Simulation summary

| Crystal | Symmetry | System | Method | Remark | Result | experiment |
|---|---|---|---|---|---|---|
| tetragonal Ca2CdSe2F2 | P-4m2 | - | GLLB-SC | - | conduction-band effective mass 0.34 m₀ | - |
| tetragonal YCo2BP | I4mm | - | DFT (r2SCAN) | - | average partial charge on yttrium by Bader partitioning 1.73 e; average partial charge on cobalt by Bader partitioning -0.12 e; average partial charge on boron by Bader partitioning -0.54 e; average partial charge on phosphorus by Bader partitioning -0.96 e | - |
| Cu2HgO2 | P41212 | temperature: 600, bands: hse06, carriers: holes, doping: 19 | AMSET without the carriers' screening of phonons (r²SCAN's bands fitted to HSE06's, with spin-orbit coupling) | - | p-type carrier mobility at 600 K computed with AMSET 2 cm² V⁻¹ s⁻¹; AMSET-calculated p-type mobility at 600 K along the axis with the second-highest mobility 1 cm² V⁻¹ s⁻¹; fraction of hole scattering due to polar phonons in the pure crystal at 600 K 90 %; polar optical phonon scattering rate of holes in the pure crystal at 600 K 232.8 per ps; μp from AMSET at 600 K and 10¹⁹ holes/cm³ 2 cm² V⁻¹ s⁻¹; σ (p = 10¹⁹ cm⁻³, 600 K, AMSET) 3 S/cm | - |
| perovskite LaInO3 | - | p-type carriers | r²SCAN+SOC | - | peak relaxation-time-normalized power factor at room temperature 17 ×10¹⁰ W/(m K² s); peak relaxation-time-normalized power factor at 600 K 29 ×10¹⁰ W/(m K² s); peak relaxation-time-normalized power factor at 900 K 31 ×10¹⁰ W/(m K² s) | - |
| rhombohedral Y3Rh4Zn | R-3m | - | DFT (r2SCAN) | - | bulk elastic modulus 125 GPa | - |
| tetragonal Mg2AlSbN4 (102) | I-4 | - | DFT (r2SCAN) | may be polar | surface energy 2.14 J/m² | - |
| monoclinic Na3Ca2RhO6 | C2/m | - | r²SCAN shifted to the HSE06 gap | - | computed onset–gap separation (E_onset − E_gap) 0.04 eV; direct absorption edge (α = 10 μm⁻¹) 1.81 eV; ideal solar cell efficiency for a 0.5 μm thick absorber with direct absorption only 21.1 % | - |
| TlZnGaCl4 | P21/m | - | r²SCAN+rVV10 | - | principal component of the electric field gradient at the thallium site -5.70 ×10²¹ V/m²; EFG asymmetry (Tl) 0.51; principal component of the electric field gradient at the zinc site -1.21 ×10²¹ V/m²; EFG asymmetry (Zn) 0.22; magnitude of the Zn quadrupole coupling constant 3.57 MHz; highest nuclear quadrupole resonance frequency of zinc 1.06 MHz | - |
| Ca4SbSe2Cl | I4/mmm | - | hybrid DFT (HSE06) | - | formation energy per atom -1.90 eV per atom | - |
| K4Bi2O5 | P-1 | - | DD-r²SCANH with spin-orbit coupling | - | lowest direct band-to-band transition energy minus band gap in DD-r2SCANH 0.03 eV | - |
| hexagonal IrCu3 | P6_3/mmc | - | DFT (LDA) | - | cell volume per atom 11.8 Å³/atom | - |
| TiCo8 | I4/mmm | -2.4% uniaxial strain along [001] | PBEsol+DMFT | - | largest long-lived d-shell local moment in the paramagnetic state 0.547 μB; largest instantaneous d-electron local moment 1.609 μB; quasiparticle mass enhancement 1.867 | - |
| Hf8In4N5 | P-6m2 | - | DFT (r2SCAN) | - | cell volume per atom 16.1 Å³/atom | - |
| cubic MnAgAuAl | F-43m | 197Au Mössbauer spectroscopy | DFT (r2SCAN) | - | Mössbauer quadrupole splitting of gold 0.00 mm/s | - |
| tetragonal Cs5P5Se12 | P-4 | - | hybrid DFT (HSE06) | - | computed minimum direct band gap 2.40 eV; computed band gap including spin-orbit coupling 2.20 eV | optical gap 2.17 eV (approximate, absorption edge), optical gap 2.17 eV (approximate absorption edge) |
| SrY2Au2 | P4/mbm | - | DFT (r2SCAN) | - | mean Bader basin volume V_Bader of Sr 22.7 Å^3; mean Bader basin volume V_Bader of Y 19.0 Å^3; mean Bader basin volume V_Bader of Au 37.4 Å^3 | - |
| ε-In2S3 | - | p-type carriers | r²SCAN+SOC | The undoped crystal's own electrons and holes change the coefficient by 10 μV/K or more up to 10¹⁸ per cm³ at 900 K, and the second set's often at heavier doping and lower temperature too. Those values hang on the gap, and on giving electrons and holes the same relaxation time. r2SCAN usually makes a gap too narrow. HSE06 gives these bands a gap of 1.40 eV | thermoelectric power (TEP) at 600 K with doping of 1e+18 per cubic centimetre 738 μV K⁻¹; thermoelectric power (TEP) at 600 K with doping of 1e+19 per cubic centimetre 540 μV K⁻¹; thermoelectric power (TEP) at 600 K with doping of 1e+20 per cubic centimetre 343 μV K⁻¹; thermoelectric power (TEP) at 600 K with doping of 1e+21 per cubic centimetre 166 μV K⁻¹ | - |
| Pnma MoO3(100) on F-43m ScPtSb(110) | - | - | r²SCAN+rVV10 | - | work of interfacial separation 1.39 J/m²; smallest cross-interface atomic separation 1.97 angstrom; interface dipole potential step ΔV 2.43 eV | - |
| Sr2MgCu2Zn | Ibam | - | DFT (r2SCAN) | - | density of states at the Fermi level 0.56 per eV per atom | - |
| tetragonal HfNi2Sn2 | P4/nmm | - | DFT (r2SCAN) | - | Hf 5d PDOS at EF (states/eV/Hf atom) 0.53; Ni 3d PDOS at EF (states/eV/Ni atom) 0.32; Sn 5s PDOS at EF (states/eV/Sn atom) 0.016; Sn 5p PDOS at EF (states/eV/Sn atom) 0.21 | - |
| monoclinic C22H12Cl2 | P2_1/c | - | r²SCAN+rVV10 | - | cell volume per atom 10.1 Å³/atom | volume 10.46 Å³/atom (293 K, diffraction) |
| monoclinic MnAu6Zn | C2/m | - | DFT (r2SCAN) | - | density 16.1 g/cc | - |
| orthorhombic CaMgGe | Pnma | Mg-site vacancy (V_{Mg}) | r²SCAN with HSE06 band edges | - | acceptor ionization energy (0/-) 0.01 eV; (0/-) charge transition level below the CBM 0.28 eV; (-/2-) charge transition level above the VBM 0.02 eV; (-/2-) charge transition level below the CBM 0.27 eV | - |
| orthorhombic CaTiS3 | Pnma | - | r²SCAN+SOC | - | VB split-off energy 0.10 eV; magnitude of the valence-band spin splitting 0.00 meV; valence-band spin-splitting strength αv 0.00 eV Å; SOC-induced conduction-band spin splitting 0.00 meV; spin-splitting parameter α of the conduction band 0.00 eV Å | - |